| crystal | space group | system | observed | theory | result |
|---|---|---|---|---|---|
| CaCuO₂ | P4/mmm, No. 123 | neutral O vacancy, cell size N_atoms = 32 | - | AM05 | DOS near E_F (about ±0.4 eV) 0.185 states/eV per atom |
| gamma-MgAgSb | - | - | - | PBEsol | DOS near E_F (about ±0.4 eV) 0.168 states/eV per atom; largest normal-mode wavenumber at the simulation cell's Brillouin-zone center 196.8 cm^-1 |
| Ti₃NbB₄ | Pm, No. 6 | neutral Nb-on-Ti antisite (site 2 of 3), -2.4% biaxial strain in the (010) plane of the ordered structure, 32-atom supercell | - | PBE | DOS near E_F (about ±0.4 eV) 0.451 states/eV per atom |
| AuCuSn₂ | C2/m, No. 12 | - | - | PBEsol | DOS near E_F (about ±0.4 eV) 0.367 states/eV per atom |
| Mo3ReS4Se4 | P-6m2 | +2% biaxial strain in the (0001) plane | - | PBE+D3(BJ) | DOS near E_F (about ±0.4 eV) 0.240 states/eV per atom; near-E_F spin polarization 6.75 %; ΔE vs. the undeformed cell 8.605 meV atom⁻¹; mean in-plane stress σ_∥ (positive = tensile) 3.849 GPa |
| NaCl-type ScS | - | - | - | LDA | DOS near E_F (about ±0.4 eV) 0.472 states/eV per atom |
| Ga₃AlN₃P | P3m1, No. 156 | neutral N vacancy (site 3 of 3), cell size N_atoms = 32 | - | LDA | DOS near E_F (about ±0.4 eV) 0.119 states/eV per atom |
| Sc2SeS | P4/mmm | - | - | WC | DOS near E_F (about ±0.4 eV) 0.536 states/eV per atom |
| Mn2IrGe | F-43m | - | - | r²SCAN | DOS near E_F (about ±0.4 eV) 0.886 states/eV per atom; near-E_F spin polarization -46.57 %; maximum local spin moment 3.262 μ_B |
| Ti4CP2 | P-62m | - | - | SCAN | DOS near E_F (about ±0.4 eV) 0.595 states/eV per atom |
| YSc₆N₇ | R-3m, No. 166 | O incorporated on the N sublattice (site 4 of 4), 4.76% O substitution | - | PBEsol | DOS near E_F (about ±0.4 eV) 0.068 states/eV per atom |
| CoPd | P-6m2, No. 187 | superlattice, 3/3 stacking | CoPd (alloy, Fm-3m): ordered moment = 2 μB (for Co, neutron diffuse scattering) | PBEsol | DOS near E_F (about ±0.4 eV) 1.088 states/eV per atom; near-E_F spin polarization -48.51 %; maximum local spin moment 1.823 μ_B; direction-averaged Drude plasma frequency 5.792 eV; free-carrier plasma energy in the ab plane 6.343 eV; ω_p ∥ c 4.491 eV |
| pyrite-type RhSe₂ | - | - | - | PBEsol | DOS near E_F (about ±0.4 eV) 0.657 states/eV per atom; Voigt–Reuss–Hill shear modulus 59.33 GPa; VRH-averaged elastic modulus E 155.3 GPa; second-order elastic constant C11 239.3 GPa; second-order elastic constant C12 83.28 GPa; second-order elastic constant C44 49.35 GPa |
| TiSi | Cmmm | neutral Si-on-Ti antisite, 32-atom cell | - | LDA | DOS near E_F (about ±0.4 eV) 0.623 states/eV per atom |
| ordered Si₀.₅Ge₀.₁₂₅Sn₀.₃₇₅ | P2, No. 3 | - | - | LDA | DOS near E_F (about ±0.4 eV) 0.076 states/eV per atom |
| Ti10Ge5Si | Amm2 | - | - | PBEsol | DOS near E_F (about ±0.4 eV) 0.722 states/eV per atom |